the Hubbard-I limit (on PBEsol, with multiplets scaled as the lanthanides' are) predicts that U₂PN₂ in P-3m1 has a f-ion valence in the Hubbard-I approximation of 4 and a Hubbard-I charge-transfer energy Δ_CT (filled bands → f shell) of 1.9 eV. the Hubbard-I limit (on PBEsol, with multiplets scaled to measurement) gives Ce₃Pt₂Sn₃ in Cmcm a f-ion valence in the Hubbard-I approximation of 3 and a Hubbard-I charge-transfer energy Δ_CT (filled bands → f shell) of 3.7 eV. the Hubbard-I limit (on PBEsol, with multiplets scaled to measurement) gives Tm₂Zn₁₇ in R-3m a f-ion valence in the Hubbard-I approximation of 3 and a Hubbard-I charge-transfer energy Δ_CT (filled bands → f shell) of 1.5 eV. the Hubbard-I limit (on PBEsol, with multiplets scaled to measurement) gives Rb₂Eu₂OTe₂ in I4/mmm a f-ion valence in the Hubbard-I approximation of 2.